Calculated properties

Compound & Space group & Case & Functional & Remark & Result & experiment \\
\hline
BaCaTiO4 & P21/m & - & r2SCAN meta-GGA & - & electron effective mass along b 0.54 m₀; effective mass of electrons along the crystallographic c axis 0.78 m₀; m$_e$* (⊥ bc) 0.92 m₀ & - \\
SnSb$_4$Se$_7$ & P$\bar{3}$m1 & As incorporated on the Se sublattice (As$_{Se}$) (site 4 of 4), substituted fraction x = 1/28 & HSE06 hybrid DFT & - & theoretical energy gap between occupied and unoccupied states 0.000 eV & - \\
ordered Sr$_{0.25}$Ca$_{0.75}$Br$_2$ & R$\bar{3}$m & - & r2SCAN+rVV10 & - & ⟨q$_{Bader}$⟩(Sr) 1.58 e; ⟨q$_{Bader}$⟩(Ca) 1.57 e; ⟨q$_{Bader}$⟩(Br) -0.79 e & - \\
Au$_2$ZnF$_8$ & P2$_1$/c & Zn-on-Au antisite (Zn$_{Au}$) & HSE06 hybrid DFT & further charges may be stable & trap level E$_t$ − E$_v$ (0/−) 1.49 eV; trap depth E$_c$ − E$_t$ (0/−) 2.43 eV & - \\
ordered Hf$_{0.875}$Ti$_{0.125}$O$_2$ & P1 & for T = 300 K & r2SCAN meta-GGA & - & phonon thermal conductivity 4.6 W m-1 K-1; κ$_L$ (isotopically pure) 4.6 W m-1 K-1; lattice thermal conductivity κ$_L$ for 100 nm grains 3.3 W m-1 K-1; lattice thermal diffusivity (D$_{lat}$) 1.6 mm²/s; C$_V$ 2.84 MJ/(m³ K); anharmonic linewidth/frequency (heat-capacity-weighted, %) 2.3 & - \\
Rb$_2$KC$_2$O$_6$ & C2/m & - & r2SCAN meta-GGA & - & magnitude of e²qQ/h at the K site 2.17 MHz; position of the highest-frequency peak in the potassium NQR spectrum 1.14 MHz; EFG tensor eigenvalue V$_{zz}$ for C 3.03 ×10²¹ V/m²; asymmetry parameter of the electric field gradient at C 0.03 & - \\
Cr$_5$NiS$_8$ & P2/m & for T = 600 K & r2SCAN meta-GGA & - & cubic anharmonic force as a percentage of the harmonic force at classical thermal displacements 23; four-phonon scattering as a percentage of all scattering of heat-carrying phonons 10; percentage contribution of tunneling to thermal conductivity 12 & - \\
Ga$_4$Ag$_5$ & Immm & - & r2SCAN meta-GGA & - & minimum Ag–Ga interatomic distance 2.83 Å; shortest Ag–Ag bond length 2.85 Å & - \\
BiSiTe$_3$ & R$\bar{3}$ & for T = 300 K & r2SCAN+rVV10 & - & cubic anharmonic force as a percentage of the harmonic force at classical thermal displacements 18; four-phonon scattering as a percentage of all scattering of heat-carrying phonons 8; percentage contribution of tunneling to thermal conductivity 4 & - \\
CuLaCaTe$_3$ & Cmcm & - & HSE06 hybrid DFT & - & theoretical E$_{gap}$ 1.26 eV & - \\
ZrSSe/HfS$_2$ heterobilayer & - & - & r2SCAN+rVV10 & - & areal binding energy 13.76 meV/Å²; vdW gap width 3.351 Å; interface dipole 0.017 eV & - \\
ordered In$_{0.75}$Al$_{0.25}$P & I$\bar{4}$2m & lattice fixed to that of In$_3$AlAs$_4$ & DFT (PBEsol) & - & softest optical mode frequency at q = 0 (negative if unstable) 78.15 cm-1 & - \\
ordered Ga$_{0.8}$Al$_{0.2}$P & I$\bar{4}$ & - & HSE06 hybrid DFT & - & formation energy per atom -0.56 eV atom⁻¹ & - \\
C9H4CoN2O4 & P21/c & - & r2SCAN+rVV10 & - & net spin moment 0.00 μB per atom & - \\
Pt$_6$Fe$_2$V & Fmmm & - & r2SCAN with spin–orbit coupling & - & orbital moment μ$_L$ of V for spins parallel to the c axis 0.075 μ_B; m$_{orb}$(V) for M ∥ a 0.068 μ_B & - \\
V$_6$C$_5$(0001) [P3$_1$12] with a Th(110) [Fm$\bar{3}$m] overlayer & - & - & r2SCAN+rVV10 & - & W$_{sep}$ 3.43 J m⁻²; shortest interatomic distance across the interface 2.52 Å; contact potential difference -2.34 eV & - \\
TaNiBa$_2$O$_6$ & Fm$\bar{3}$m & - & r2SCAN+U & - & C$_{11}$ 193 GPa; C$_{12}$ 108 GPa; C$_{44}$ 98.3 GPa & - \\
V$_2$LiK$_3$Cl$_9$ & C2/m & - & r2SCAN+U & - & largest sphere-integrated spin magnetisation 2.11 μ_B & - \\
NiPtMoTa & Pmmm & - & SCAN & - & volume per atom 14.3 A^3/atom & - \\
SnO & Pmn2$_1$ & - & r2SCAN+rVV10 & - & incompressibility 21 GPa & SnO (P4/nmm): bulk modulus = 35 GPa (powder, energy-dispersive X-ray diffraction under pressure) \\
Al$_3$Pd$_2$IrHf$_3$ & P$\bar{6}$2m & - & r2SCAN meta-GGA & - & Hf 5d projected DOS at the Fermi level (states/eV per Hf atom) 0.76; Ir 5d projected DOS at the Fermi level (states/eV per Ir atom) 0.37; Pd 4d projected DOS at the Fermi level (states/eV per Pd atom) 0.17; Al 3p projected DOS at the Fermi level (states/eV per Al atom) 0.41 & - \\
AlMn$_2$LaMg & I$\bar{4}$m2 & - & PET-OMat-S (machine-learned potential) & doubtful: it relaxed to a cell whose proportions differ from the given one's by over 8% & softest optical mode frequency at q = 0 (negative if unstable) 108.0 cm-1 & - \\
InAgK$_2$Cl$_6$ & P2$_1$/c & - & r2SCAN+rVV10 & - & formation energy per atom -1.68 eV atom⁻¹ & - \\
ordered MoSe$_{0.5}$S$_{1.5}$ & P3m1 & - & r2SCAN meta-GGA & signs depend on the cell's orientation & nonlinear optical coefficient d$_{33}$ 23.4 pm/V; nonlinear optical coefficient d$_{22}$ -6.16 pm/V; nonlinear optical coefficient d$_{31}$ 3.16 pm/V & - \\